First-principles data

Calculations on Fe1 N2 (Pnnm) with DFT (r2SCAN) yield a heat capacity at constant volume (50 K) of 2.1 J/(mol K), a heat capacity at constant volume (100 K) of 11.4 J/(mol K), a heat capacity at constant volume (200 K) of 33.3 J/(mol K), a heat capacity at constant volume (298 K) of 47.7 J/(mol K), a heat capacity at constant volume (600 K) of 65.1 J/(mol K) and a heat capacity at constant volume (1000 K) of 71.1 J/(mol K).

Calculations on LaRhGe3 (I4mm) with DFT (r2SCAN) yield a SC gap of 0.022 meV, a London penetration depth λL of 57 nm, a coherence length of 4300 nm, a phonon-enhanced Sommerfeld coefficient of 5.3 mJ/(K² mol of formula units), a D(EF) including both spins of 0.33 per eV per atom and a Drude plasma frequency of 4.0 eV. In experiments on it, the Sommerfeld coefficient is 4.92 mJ/(mol K²) (by heat capacity, on a single crystal).

With DFT (r2SCAN), we obtain for Al1 Ba1 Ir1 Zn2 (P4/mmm) a distance to the convex hull of 53 meV per atom, a cohesive energy of 3.64 eV atom⁻¹, a N(EF) of 0.27 per eV per atom, an unrenormalised electronic heat capacity coefficient of 3.15 mJ/(mol K²), a crystal density of 7.04 g/cm^3 and a spin-orbit-corrected formation energy per atom of -0.495 eV atom⁻¹.

Calculations on ordered Sr0.8Ca0.2S (I4/mmm) with r2SCAN+rVV10 yield a S_vib at 50 K of 5.2 J/(mol K), a S_vib at 100 K of 20.4 J/(mol K), a S_vib at 200 K of 46.8 J/(mol K), a S_vib at 298 K of 65.0 J/(mol K), a S_vib at 600 K of 98.8 J/(mol K) and a S_vib at 1000 K of 124.0 J/(mol K).